Formula & Space group & Case & Functional & Remark & Result & observed \\
\hline
Fe$_{3}$Pt intermetallic & #225 & - & DFT-r2SCAN & - & calculated E$_{gap}$ with SO coupling 0.00 eV & - \\
Sr$_{2}$PdCu$_{4}$Ge$_{3}$ (strontium palladium copper germanide) & #115 & - & DFT-r2SCAN & - & magnitude of C$_{Q}$(Pd) 86.6 MHz; highest-frequency Pd NQR line 26.0 MHz & - \\
Sc$_{6}$Ir$_{7}$Al$_{16}$ intermetallic & #225 & (100) slab, terminated by half a layer of Al, with 4 Al and Sc beneath & DFT-r2SCAN & - & vacuum work function 4.08 eV & - \\
CaScPt$_{2}$Ga intermetallic & #119 & - & DFT-r2SCAN & - & reflection dip wavelength λ$_{dip}$ 440 nm; R$_{min}$ at the reflectivity dip 34 % & - \\
WV$_{3}$Te$_{7}$Se & #160 & - & r²SCAN+rVV10 & - & average Bader volume of V 11.3 Å³; average Bader volume of W 16.9 Å³; average Bader volume of Te 32.0 Å³; average Bader volume of Se 27.8 Å³ & - \\
Tl$_{2}$CdNpS$_{4}$ (thallium cadmium neptunium sulfide) & #10 & - & r²SCAN+rVV10 & - & atomic volume 25.1 Å^3/atom & - \\
Cu3CdTi4O12 & Im-3 & - & r²SCAN+U & - & total magnetic moment per atom 0.00 μB/atom & - \\
ScInSnF$_{6}$ (scandium indium tin fluoride) & #143 & free-standing 2D crystal, 2-layer-thick film & v2-sregTM & doubtful & CBM depth below vacuum 4.81 eV & - \\
B20 GaPd & - & - & DFT-r2SCAN & - & atomic volume 14.7 Å^3/atom & volume 14.68 Å³/atom (295 K, diffraction) \\
Ti$_{2}$V$_{2}$C$_{3}$ (titanium vanadium carbide) & #12 & (100) slab, terminated by half a layer of C, with Ti beneath & DFT-r2SCAN & - & half the trace of the surface stress tensor (tensile positive) 0.0 N/m & - \\
Co5Rh & Amm2 & - & DFT-r2SCAN & - & d$_{NN}$(Co–Co) 2.42 Å; shortest Co–Rh bond length 2.52 Å & - \\
TaCu$_{6}$Al$_{5}$ intermetallic & #65 & - & DFT-PBEsol & - & electronic density of states near the Fermi level (within about 0.4 eV) 0.390 states/eV per atom & - \\
CaVF$_{6}$ (calcium vanadium fluoride) & #2 & - & r²SCAN+U and HSE06 & - & static dielectric constant ε$_{0}$ 6.2 & - \\
AgSbF$_{6}$ & #206 & - & DFT-r2SCAN & - & formation energy relative to the convex hull 0.0 meV atom⁻¹; atomisation energy per atom 3.56 eV per atom; ρ 4.97 g cm⁻³; heat of formation with spin-orbit effects included -2.218 eV per atom & density 4.75 g/cm³ (KSbF6 type, cubic, pycnometry) \\
LaY2Pd2AgIn3 & Amm2 & - & DFT-r2SCAN & - & number of 5d electrons per lanthanum atom in filled states 2.2; centre of gravity of the occupied La 5d states with respect to the Fermi energy -2.21 eV; number of 4f electrons per lanthanum atom in filled states 0.2; centre of gravity of the occupied La 4f states with respect to the Fermi energy -1.70 eV; number of 4d electrons per yttrium atom in filled states 2.0; centre of gravity of the occupied Y 4d states with respect to the Fermi energy -2.12 eV & - \\
ordered Cd$_{0.5}$Hg$_{0.5}$SnSe & #49 & 1/1 superlattice & PET-OMat-S (machine-learned potential) & - & atomic volume 28.4 Å^3/atom & - \\
ScTi$_{2}$Sn intermetallic & #63 & (001) slab & r²SCAN+rVV10 & - & vacuum work function 3.93 eV & - \\
NbMo$_{5}$ intermetallic & #164 & - & DFT-r2SCAN & - & atomic volume 16.0 Å^3/atom & - \\
Mg$_{2}$Ga$_{2}$Te$_{5}$ (magnesium gallium telluride) & #164 & - & r²SCAN+rVV10 & - & magnitude of C$_{Q}$(Ga) 21.4 MHz; highest-frequency Ga NQR line 10.7 MHz & - \\
Cu2CdGeSeS3 & Cm & - & r²SCAN shifted to the HSE06 gap & - & refractive index for 589 nm light polarised at an angle of 7° to the a-axis 3.01; refractive index along the b axis at 589 nm 3.02; 589 nm index of refraction with vibration direction nearly normal to (001) 3.16 & - \\
β-Li$_{3}$Sb(100) on a tetragonal Ca$_{4}$Sb$_{2}$O(001) substrate & - & - & r²SCAN+rVV10 with HSE06 band edges & - & E$_{v}$(Li$_{3}$Sb) - E$_{v}$(Ca$_{4}$Sb$_{2}$O) 1.62 eV; E$_{c}$(Li$_{3}$Sb) - E$_{c}$(Ca$_{4}$Sb$_{2}$O) 1.28 eV & - \\
YMn2Ge2 & I4/mmm & - & DFT-r2SCAN & - & ∂P$_{a}$/∂T at constant strain at 300 K 3.3 MPa/K; thermal pressure coefficient along the b axis at 300 K 3.3 MPa/K; thermal pressure slope ∂P$_{th}$/∂T along c at 300 K 3.5 MPa/K & - \\
Ti$_{4}$TaAl$_{5}$ intermetallic & #10 & - & DFT-r2SCAN & - & formation energy -0.43 eV per atom & - \\
WRu$_{5}$Si$_{4}$ (tungsten ruthenium silicide) & #123 & - & DFT-r2SCAN & - & colour parameter L* 75; color coordinate a* -1; b* value 1; chroma C* 2 & - \\